First-principles data

tetragonal SrCuO2 by r2SCAN meta-GGA => volume 13.2 Å³/atom
CsU(PO4)2 (C2/m) by r2SCAN+U => ΔE_f -2.85 eV per atom
CaTeF6 (C2/m) by DFT (PBEsol) (remark: doubtful: two programs disagree under PBEsol) => volume 19.9 Å³/atom
C34H28O16 (P-1) by r2SCAN+rVV10 => average Bader volume per C atom 8.3 Å^3, average Bader volume per H atom 6.5 Å^3, average Bader volume per O atom 15.4 Å^3
Cu2CdGeSeS3(010) surface (Cm), a half-occupied layer of CuS termination above CdGeSeS, from the bulk band edges by r2SCAN meta-GGA => VBM depth below vacuum 5.68 eV
TlHfSe2 (P-3m1) by r2SCAN+rVV10 => elastic shear modulus 21 GPa, Young's modulus 55 GPa
pyrochlore Lu2V2O7 (Fd-3m) by r2SCAN meta-GGA => saturation magnetization 0.19 T, spin polarization of the density of states at the Fermi level 100 %; vs measured: net moment = 0.176 μB/atom (at 5 K, by magnetisation measurements, on a polycrystal)
Mg2NiO4 (Cmmm) by HSE06 hybrid DFT => computed band gap 2.92 eV